Calculated properties

When tetragonal double perovskite GaSr2SbO6 is calculated with r2SCAN, the calculated smallest direct band-gap energy Eg,dir is 2.25 eV and the calculated E_gap with SO coupling is 2.25 eV. Measurements on it find a band gap of 3.52 eV (powder, 295 K, diffuse reflectance). When TlMoOI4 [C2] is calculated with HSE06, the calculated smallest direct band-gap energy Eg,dir is 1.26 eV. We ran HSE06 on Ca2PtIrO6 [C2/m] and found that its calculated smallest direct band-gap energy Eg,dir is 1.55 eV. When Ca2AlRhO5 [Cmc21] is calculated with r2SCAN, the calculated smallest direct band-gap energy Eg,dir is 2.01 eV. When CaLaON [P4/mmm] is calculated with HSE06, the calculated smallest direct band-gap energy Eg,dir is 1.39 eV, the calculated E_gap with SO coupling is 0.90 eV and the calculated minimum direct band gap with spin-orbit coupling is 1.21 eV. When Zr3N4 [No. 166] is calculated with r2SCAN, the calculated smallest direct band-gap energy Eg,dir is 1.48 eV. In experiments on Zr3N4 (cubic (c-Zr3N4), I-43d), the band gap is 1.6 eV. When InBiTl2Cl6 [No. 146] is calculated with HSE06, the calculated smallest direct band-gap energy Eg,dir is 3.27 eV, the calculated E_gap with SO coupling is 2.04 eV and the calculated minimum direct band gap with spin-orbit coupling is 2.09 eV. When Ga2Te3 [No. 9] is calculated with r2SCANh, the calculated smallest direct band-gap energy Eg,dir is 1.71 eV, the calculated E_gap with SO coupling is 1.26 eV, the mass per unit volume is 5.43 g/cm^3 and the formation energy with respect to competing phases is -3 meV/atom. Experimentally, Ga2Te3 (F-43m) has a band gap of 1.1 eV (298 K). Experimentally, Ga2Te3 (sphalerite, F-43m) has a density of 5.75 g/cm³. We ran r2SCAN+U on Mn2SrF6 [No. 12] and found that its calculated smallest direct band-gap energy Eg,dir is 3.84 eV. We ran HSE06 on MnCuP2S6 [No. 5] and found that its calculated smallest direct band-gap energy Eg,dir is 1.14 eV. We ran HSE06 on GaCdAgTe3 [No. 20] and found that its calculated smallest direct band-gap energy Eg,dir is 1.22 eV and its calculated E_gap with SO coupling is 0.97 eV. We ran HSE06 on C6H9NO5S [No. 4] and found that its calculated smallest direct band-gap energy Eg,dir is 4.94 eV and its calculated E_gap with SO coupling is 4.90 eV.